formula; space group; observed; functional; result
C15 TaV₂; Fd3̄m; -; DFT-PBEsol; "total EPC strength λ 0.867; electron mean free path at 300 K 1.633 nm"
ZnGaON; Pmn2₁; -; r2SCAN+rVV10; enthalpy of formation -1.19 eV atom⁻¹
rock-salt AlN; -; AlN (F-43m): smallest direct gap 5.93 eV (film, spectroscopic ellipsometry); DFT-PBE; calculated Eg^dir 5.789 eV
KAgCl2; R-3m; -; r2SCAN, of the electrons alone; "refr. index 1.746; double refraction 0.079"
Sc2Sn7; I-4m2; -; DFT-PBEsol; mean atomic volume 24.4 Å³ per atom
LiSr₂Ge₆; Amm2; -; DFT-r2SCAN; "mass per unit volume 5.08 g/cm3; decomposition energy (negative if stable) 174 meV per atom; cohesive energy (E_coh) 3.45 eV atom⁻¹; N(EF) 0.36 per eV per atom"
CaYCuAs₂; R3m; -; DFT-r2SCAN; mean atomic volume 21.9 Å³ per atom
PbBr₂; P4₂/mnm; PbBr2 (Pnma): formation enthalpy -278.7 kJ/mol (standard enthalpy quoted from a thermochemical table); DFT-r2SCAN; enthalpy of formation -1.04 eV atom⁻¹